{"compound": "La0.5Sr0.5Rh2Ge2", "space_group": "No. 139", "system": "configurationally random alloy", "method": "r2SCAN", "formation enthalpy [eV/atom]": -0.91}
{"compound": "antifluorite dimagnesium stannide", "observed": "volume = 25.73 Å³/atom (diffraction)", "method": "r2SCAN", "atomic volume [Å^3/atom]": 25.8}
{"compound": "MoMnN2", "space_group": "No. 57", "method": "r2SCAN", "density ρ [g/cm^3]": 7.39, "energy of cohesion [eV/atom]": 5.24}
{"compound": "amorphous 62.4SiO2·17.6La2O3·20HfO2", "method": "r2SCAN+rVV10", "remark": "a learned potential made the glass; this method failed its lab check; its conductivities tend to be low", "kAF (T = 300 K) [W/mK]": 0.587, "thermal diffusivity at 300 K [mm²/s]": 0.294}
{"compound": "GdLiRb2Br6", "space_group": "No. 225", "method": "r2SCAN+rVV10", "magnetic moment [μB/atom]": 0.70}
{"compound": "CuIrHf", "space_group": "No. 63", "method": "r2SCAN", "calculated SOC-corrected band gap [eV]": 0.00}
{"compound": "IrNi3La2Sb4", "space_group": "No. 115", "method": "r2SCAN", "average QTAIM atomic volume of La [Å³]": 22.0, "average QTAIM atomic volume of Ni [Å³]": 15.3, "average QTAIM atomic volume of Ir [Å³]": 23.2, "average QTAIM atomic volume of Sb [Å³]": 23.5}
{"compound": "NiRh2CoLa2", "space_group": "No. 12", "system": "-0.8% uniaxial strain along [010]", "method": "r2SCAN", "softest optical mode frequency at q = 0 (negative if unstable) [cm^-1]": 85.33}
{"compound": "Pt3Mg5", "space_group": "No. 12", "method": "r2SCAN", "average Bader charge of Mg [e]": 1.57, "average Bader charge of Pt [e]": -2.61}
{"compound": "lead tetraborate (PbB4O7)", "space_group": "No. 31", "system": "interstitial oxygen, in the growth that favours it most", "method": "r2SCAN with HSE06 band edges", "E_form (EF at midgap) [eV]": 4.20}
{"compound": "NpPdPbO6", "space_group": "No. 163", "method": "r2SCAN shifted to the HSE06 gap", "refractive index perpendicular to the c axis at 589 nm": 2.91, "refractive index for 589 nm light polarised parallel to the c-axis": 2.76}
{"compound": "SmScP2", "space_group": "R-3m", "method": "PBEsol", "formation enthalpy [eV/atom]": -1.40}
{"compound": "Ga4PdRuY2", "space_group": "No. 38", "method": "r2SCAN", "Y-4d N(EF) per eV per Y atom": 0.82, "Ru-4d N(EF) per eV per Ru atom": 1.30, "Pd-4d N(EF) per eV per Pd atom": 0.21, "Ga-4s N(EF) per eV per Ga atom": 0.047, "Ga-4p N(EF) per eV per Ga atom": 0.45}
{"compound": "MnTlLi2Cl6", "space_group": "No. 2", "method": "r2SCAN+U+rVV10", "Vzz at the Li nucleus [×10²¹ V/m²]": 0.069, "EFG asymmetry parameter η at the Li site": 0.25, "magnitude of the Li quadrupole coupling constant [MHz]": 0.067, "highest nuclear quadrupole resonance frequency of lithium [MHz]": 0.034, "Vzz at the Tl nucleus [×10²¹ V/m²]": -11.1, "EFG asymmetry parameter η at the Tl site": 0.27}
{"compound": "Mg2P2Se6", "space_group": "No. 12", "system": "at 300 K", "method": "r2SCAN+rVV10", "a-axis lattice thermal conductivity of a single 100 nm grain [W/mK]": 4.4, "grain-interior phonon thermal conductivity parallel to b at 100 nm grain size [W/mK]": 4.2, "κL ∥ c (within one 100 nm grain) [W/mK]": 1.0}
{"compound": "NpCeAsO", "space_group": "No. 4", "method": "r2SCAN+rVV10", "atomic volume [Å^3/atom]": 24.0}
{"compound": "C4H5F3O3", "space_group": "No. 2", "system": "at 3 GPa", "method": "HSE06+D3", "calculated direct gap Eg,dir [eV]": 6.846}
{"compound": "RhFeBa3O6", "space_group": "No. 167", "method": "r2SCAN+U", "rms displacement of Ba along c at 298 K [angstrom]": 0.083, "square root of the mean-square displacement (MSD) of Ba along an axis normal to c at 298 K [angstrom]": 0.077, "rms displacement of Fe along c at 298 K [angstrom]": 0.070, "square root of the mean-square displacement (MSD) of Fe along an axis normal to c at 298 K [angstrom]": 0.070, "rms displacement of Rh along c at 298 K [angstrom]": 0.057, "square root of the mean-square displacement (MSD) of Rh along an axis normal to c at 298 K [angstrom]": 0.061}
{"compound": "amorphous B61H23N16 at 2.078 g/cm³", "method": "r2SCAN+rVV10", "remark": "a learned potential made the glass", "P [GPa]": 4.2}
{"compound": "MgV2Pd2", "space_group": "I4/mmm", "system": "(103) surface", "method": "PBEsol", "vacuum work function [eV]": 4.06}
{"compound": "PuCs2F6", "space_group": "No. 164", "method": "r2SCAN", "atomic volume [Å^3/atom]": 20.7}
{"compound": "PbAuAs", "space_group": "No. 156", "method": "HSE06", "softest optical mode frequency at q = 0 (negative if unstable) [cm^-1]": 41.45}
{"compound": "Nb2TaB2", "space_group": "No. 127", "method": "r2SCAN", "smallest boron–boron separation d_min [angstrom]": 1.87, "distance between the nearest niobium and boron atoms [angstrom]": 2.45, "distance between the nearest tantalum and boron atoms [angstrom]": 2.52}
{"compound": "calcium difluoride (CaF2)", "space_group": "No. 225", "system": "(311) surface, 6.5 Å film", "observed": "bulk CaF2 (Fm-3m): band gap = 12.5 eV", "method": "PBEsol", "calculated Eg [eV]": 6.27}
{"compound": "delafossite AgLuO2 (01-12) surface", "system": "outermost layer O, subsurface LuAg", "method": "r2SCAN", "calculated E_gap at the surface [eV]": 2.30}
{"compound": "CaSiN2", "space_group": "Pna21", "system": "P substituting for N (site 1 of 2), 1 in 16", "observed": "undoped CaSiN2 (Pbca): optical gap = 4.5 eV (at an unstated temperature, by diffuse reflectance)", "method": "RS-DDH", "calculated maximum gap around the Fermi energy [eV]": 5.085, "calculated HOMO-LUMO gap [eV]": 5.085}
{"compound": "niobium trisulphide (NbS3)", "space_group": "No. 14", "system": "chlorine incorporated on the sulfur sublattice, site 4e at 0.13 0.07 0.92, in the growth that favours it most", "method": "r2SCAN+rVV10 with HSE06 band edges", "E_form (EF at midgap) [eV]": 1.13}
{"compound": "NbNa2H6", "space_group": "No. 139", "method": "r2SCAN", "remark": "the crystal is unstable", "ΔE for H2 release [eV per molecule]": -0.33}
{"compound": "Mn3Fe2Co6Ge", "space_group": "Imm2", "method": "r2SCAN", "atomic volume [Å^3/atom]": 11.5}
{"compound": "CoCrTi2", "space_group": "No. 123", "method": "r2SCAN", "Vzz at the Ti nucleus [×10²¹ V/m²]": 0.60, "EFG asymmetry parameter η at the Ti site": 0.53, "magnitude of the Ti quadrupole coupling constant [MHz]": 3.55, "highest nuclear quadrupole resonance frequency of titanium [MHz]": 0.739, "Vzz at the Cr nucleus [×10²¹ V/m²]": -2.49, "EFG asymmetry parameter η at the Cr site": 0.00}
{"compound": "Fe3La2SrO9", "space_group": "No. 14", "method": "HSE06", "calculated Eg (one spin channel) [eV]": 3.19}
{"compound": "Cu2Ag7", "space_group": "I4/mmm", "method": "r2SCAN", "average interband ε₂ between 800 and 2500 nm": 5.0}